We ran r²SCAN+D4 on CdCl2 (C2/m) and found that its density ρ is 3.90 g/cm³ and its energy relative to competing phases is 34 meV atom⁻¹. In the lab, CdCl2 (hexagonal, R-3m) shows a density of 4.047 g/cm³ (298 K).

We ran PBE+D3(BJ) on a sheet of 1T-HfSe2 (P-3m1) (1 layer) and found that its cleaving energy is 0.43 J/m^2.

When CsNa2BAs2 (I4/mmm) is calculated with DD-RSH-CAM with spin-orbit coupling, the calculated DD-RSH-CAM minimum direct gap minus fundamental gap is 0.15 eV.

When Al2B3O6N (P63mc, no. 186) is calculated with r²SCAN, the mean atomic volume is 8.4 Å³/atom.

We ran r²SCAN on Na16O7 (sodium oxide) (Fm-3m, no. 225) and found that its total magnetic moment per atom is 0.00 μB per atom.

We ran PBEsol+DMFT at 600 K on CaLa3Co4O12 (calcium lanthanum cobalt oxide) (Im-3, no. 204) (double counting: following, kelvin: 600) and found that its share of the density of states projected onto magnetic ions at the poorer gap edge in dynamical mean-field theory (0 if there is no gap or a wide band sets it) is 0.0 %.

When RbYW2O8 (C2/c) is calculated with HSE, the mean atomic volume is 13.4 Å³/atom.

When a (11-20)-oriented surface of ordered Mg0.5Cd0.5S0.5Se0.5 (R3m, no. 160) (8.3 Å film) is calculated with WC, the calculated electronic band gap is 2.37 eV.

When zinc-blende ZnSe (F-43m) (-0.8% uniaxial strain along [001]) is calculated with HSE06@PBE, the calculated minimum direct band gap is 2.372 eV. When unstrained ZnSe (F-43m) is measured, the band gap is 2.58 eV (298 K, direct).

When KNaF2 (P4/mmm) is calculated with HSE06@PBE, the calculated electronic band gap is 7.82 eV.

We ran LDA on cubic potassium silicofluoride (Fm-3m, no. 225) and found that its calculated minimum direct band gap is 8.052 eV. Experiment gives it an optical gap of 9.6 eV (powder, 7.3 K, exciton peak in synchrotron VUV luminescence excitation spectrum).

When BaAg4S3 (R-3c) is calculated with r²SCAN+rVV10, the formation enthalpy is -0.65 eV/atom.